Formula  Space group  Functional  Reuss bulk modulus KR at 300 K (r2SCAN) [GPa]  measured
matlockite-type SrClF  P4/nmm  r2SCAN, Reuss's bound at 300 K  49  bulk modulus = 61 GPa
LuNiCd₅ intermetallic  #63  r2SCAN, Reuss's bound at 300 K  66.1  -
La6Pd13Cd4  Im-3m  r2SCAN, Reuss's bound at 300 K  92  -
thulium iridium boride TmIr₃B₂  #191  r2SCAN, Reuss's bound at 300 K  256.9  -
Pa₂Re₃Al₉ intermetallic  #63  r2SCAN, Reuss's bound at 300 K  140.8  -
Dy₄Ir₇Sn₆ intermetallic  #229  r2SCAN, Reuss's bound at 300 K  147.6  -
LiBaF3  Pm-3m  r2SCAN, Reuss's bound at 300 K  70.9  bulk modulus = 75.9 GPa (powder, equation of state from high-pressure diffraction)